{"compound": "Cs2AgI3", "space_group": "Pnma", "method": "r2SCAN+rVV10", "remark": "without LO-TO splitting", "ω_max(Γ) [1/cm]": 116}
{"compound": "InAlVCl6", "space_group": "P-31c, No. 163", "method": "HSE06 hybrid DFT", "largest unsigned sphere-projected magnetic moment among vanadium sites [μB]": 2.48}
{"compound": "Rb2PtI2Cl4", "space_group": "I4/mmm, No. 139", "method": "r2SCAN+rVV10", "occupation n_3p per Cl atom": 5.5, "Cl 3p-band center vs. VBM (occupied states) [eV]": -2.53}
{"compound": "Ca2La7Ni3N9", "space_group": "C2/m", "method": "r2SCAN meta-GGA", "site magnetic moment (max.) [μB]": 0.58, "magnetic polarization J [T]": 0.07, "abs((N_↑ − N_↓)/(N_↑ + N_↓)) at EF [%]": 83, "energy gain of the FM state over the most stable alternative spin configuration [meV per magnetic atom]": 4}
{"compound": "F-43m InP(110)/F-43m BeTe(110) interface", "method": "r2SCAN+rVV10", "ideal work of separation [J/m^2]": 1.48, "minimum atom–atom distance between film and substrate [Å]": 2.13, "interfacial dipole shift [eV]": -0.0329}
{"compound": "MgNiRhGa", "space_group": "F-43m, No. 216", "method": "r2SCAN meta-GGA", "occupation n_3d per Ni atom": 9.0, "nickel 3d band centre (filled states only, Fermi level at zero) [eV]": -2.04, "occupation n_4d per Rh atom": 8.7, "rhodium 4d band centre (filled states only, Fermi level at zero) [eV]": -2.93, "occupation n_4s per Ga atom": 1.3, "gallium 4s band centre (filled states only, Fermi level at zero) [eV]": -7.68}
{"compound": "Cd3ZnSSe3", "space_group": "Amm2, No. 38", "method": "BEEF-vdW", "volume [Å³ per atom]": 27.8}
{"compound": "Ca2Mg3Cu", "space_group": "R-3m", "method": "r2SCAN+D4", "ΔEf [eV/atom]": -0.03}
{"compound": "Ir2Zn3Al8", "space_group": "Cmmm", "method": "r2SCAN meta-GGA", "interband contribution to ε2 at 3 eV": 15, "interband contribution to ε2 at 5 eV": 9.9}
{"compound": "La2CoHfO6", "space_group": "P2_1/c, No. 14", "system": "at 600 K", "method": "r2SCAN+U", "phonon frequency at 50% of cumulative κ_lat (grain size 100 nm) [1/cm]": 59, "phonon frequency at 90% of cumulative κ_lat (grain size 100 nm) [1/cm]": 227}
{"compound": "Ca2ZnAs2", "space_group": "Cmc2_1, No. 36", "method": "r2SCAN meta-GGA", "volume [Å³ per atom]": 23.7}
{"compound": "CaGdTh(PO4)3", "space_group": "P1, No. 1", "method": "r2SCAN meta-GGA", "K0 [GPa]": 119}
{"compound": "scheelite-type YVO4", "method": "r2SCAN meta-GGA", "m* of holes parallel to the (001) plane [mₑ]": 2.3, "hole effective mass along the c axis [mₑ]": 9.8}
{"compound": "SrTa4O11", "space_group": "P6322", "method": "a hybrid's calculation of manganese's light (HSE06 ΔSCF on r2SCAN+U's structure, scaled to measurement)", "Eem(Mn²⁺) [eV]": 2.1}
{"compound": "Na3Au2InO4", "space_group": "I222", "method": "HSE06 hybrid DFT", "computed minimum vertical gap between the valence and conduction bands [eV]": 2.27}
{"compound": "GeSb4S7", "space_group": "P2_1/m, No. 11", "system": "Te atom occupying a Sb lattice site, site 2e at 0.42 0.25 0.88, in the growth that favours it most", "method": "r2SCAN+rVV10 with HSE06 band edges", "formation energy at the VBM for charge state +1 [eV]": 0.48, "formation energy at the VBM for charge state 0 [eV]": 1.87, "formation energy at the VBM for charge state -1 [eV]": 2.91}
{"compound": "Ba4Cu", "space_group": "Fdd2", "method": "HSE06 hybrid DFT", "computed band gap [eV]": 0.00}
{"compound": "C4H10CaN2O10", "space_group": "C2/c", "system": "electrons", "method": "HSE06 + SOC", "remark": "The electrons are so heavy that they may hop rather than move in bands, which the calculation assumes", "Seebeck coefficient S at T = 900 K and doping concentration 1e+18 cm⁻³ [μV/K]": -778, "Seebeck coefficient S at T = 900 K and doping concentration 1e+19 cm⁻³ [μV/K]": -579, "Seebeck coefficient S at T = 900 K and doping concentration 1e+20 cm⁻³ [μV/K]": -380, "Seebeck coefficient S at T = 900 K and doping concentration 1e+21 cm⁻³ [μV/K]": -180}
{"compound": "sodalite-type Na4Ga3Ge3O12Cl", "method": "r2SCAN meta-GGA", "Na phonon band center [1/cm]": 191, "Ga phonon band center [1/cm]": 255, "Ge phonon band center [1/cm]": 303, "O phonon band center [1/cm]": 473, "Cl phonon band center [1/cm]": 130}
{"compound": "Y2Cu4SnGe3", "space_group": "P-4m2, No. 115", "method": "r2SCAN meta-GGA", "electric field gradient Vzz at Y [×10²¹ V/m²]": 4.03, "Y-site field-gradient asymmetry parameter": 0.12, "electric field gradient Vzz at Sn [×10²¹ V/m²]": -16.9, "Sn-site field-gradient asymmetry parameter": 0.00}
{"compound": "Na3Sc2SbS6", "space_group": "C2/m", "method": "r2SCAN meta-GGA", "ΔEf [eV/atom]": -1.59}
{"compound": "anti-Ruddlesden–Popper Ba4As2O", "space_group": "I4/mmm", "system": "neutral Ba vacancy, site 4c at 0 0.5 0, Ba-rich", "method": "r2SCAN+rVV10", "energy of formation [eV]": 3.35}
{"compound": "B4CN4", "space_group": "R-3c", "method": "r2SCAN+rVV10", "ρ_calc [g/cm^3]": 2.31, "decomposition energy (negative if stable) [meV per atom]": 60, "atomisation energy per atom [eV/atom]": 6.96}
{"compound": "La5Si2", "space_group": "C2/c", "method": "r2SCAN meta-GGA", "plasma frequency ωp [eV]": 1.65, "vF,rms [×10⁵ m/s]": 1.85, "product of resistivity and mean free path [×10⁻¹⁶ Ω m²]": 36.0, "minimum plasma energy ħω_p [eV]": 1.52, "largest principal value of ωp [eV]": 1.84, "ρ0λ along the best axis [×10⁻¹⁶ Ω m²]": 31.3}
{"compound": "PrCoAl4", "space_group": "Pmma, No. 51", "method": "r2SCAN meta-GGA", "electronic density of states at the Fermi level N(EF) [per eV per atom]": 0.24}
{"compound": "Na3Tl3CoF8", "space_group": "R-3m", "method": "r2SCAN+U", "ΔEf [eV/atom]": -2.37}
{"compound": "SrYAuTe3", "space_group": "P21/m", "method": "r2SCAN+rVV10", "electron effective mass m* along a direction tilted 7° from the reciprocal axis a* [mₑ]": 0.23, "conduction-band effective mass along b [mₑ]": 0.32, "electron mass 7° off the c-axis [mₑ]": 1.4}
{"compound": "PtCuGa4", "space_group": "P4/mmm", "method": "r2SCAN meta-GGA", "reflectivity (450 nm) [%]": 55, "reflectivity (550 nm) [%]": 60, "reflectivity (633 nm) [%]": 71, "reflectivity (650 nm) [%]": 73}
{"compound": "zinc-blende ZnSe", "system": "+3.38% shear strain between [110] and [001]", "method": "DFT (PBEsol)", "lowest zone-center optical phonon frequency (negative if imaginary) [1/cm]": 206.5, "directionally averaged lattice thermal conductivity κL at 300 K [W/(m K)]": 18.96, "mean κ_lat of the monoisotopic crystal at T = 300 K [W/(m K)]": 19.94, "experiment": "unstrained ZnSe (F-43m): thermal conductivity 19 W/(m K) (300 K)"}
{"compound": "Sc8As4PS3", "space_group": "R-3m", "method": "r2SCAN meta-GGA", "electric field gradient Vzz at P [×10²¹ V/m²]": -0.36, "P-site field-gradient asymmetry parameter": 0.00, "electric field gradient Vzz at S [×10²¹ V/m²]": -0.76, "S-site field-gradient asymmetry parameter": 0.89, "unsigned quadrupole coupling constant (QCC) of S [MHz]": 1.28, "position of the highest-frequency peak in the sulfur NQR spectrum [MHz]": 0.720}
{"compound": "Nb2Ir2GeSi", "space_group": "P2_1/c, No. 14", "method": "r2SCAN meta-GGA", "ρ_calc [g/cm^3]": 12.22, "decomposition energy (negative if stable) [meV per atom]": 70, "atomisation energy per atom [eV/atom]": 6.70, "N(EF) [per eV per atom]": 0.20}
{"compound": "PtO2", "space_group": "P6_3mc, No. 186", "method": "rev-vdW-DF2", "volume [Å³ per atom]": 12.0}